First-principles data

[r²SCAN] Y2FeIn (P4/mmm, tetragonal): net magnetization = 0.48 μ_B/atom
[r2SCAN+rVV10] AgTe3 (Im-3m): net magnetization = 0.00 μ_B/atom
[r2SCAN+rVV10] Ba7AgBi2O2 (I4/mmm): net magnetization = 0.00 μ_B/atom
[r²SCAN] CuNbF8 (P2/c, monoclinic) (remark: the magnetic order is undecided): net magnetization = 0.20 μ_B/atom
[r²SCAN] Sc5Ge2 (C2/c) (remark: the magnetic order is undecided): net magnetization = 0.00 μ_B/atom
[DSH] NaCrSe2 (P-3m1, trigonal), under 3 GPa pressure: net magnetization = 0.75 μ_B/atom [experimental value: NaCrSe2 (R-3m) at ambient pressure: saturation moment per atom = 0.75 μB (single crystal, in a saturating field, 2 K, SQUID magnetometry)]
[r²SCAN] Y2SnSe (R-3m): net magnetization = 0.00 μ_B/atom
[r2SCAN+U+rVV10] Rb2WI6 (I4/m, tetragonal): net magnetization = 0.00 μ_B/atom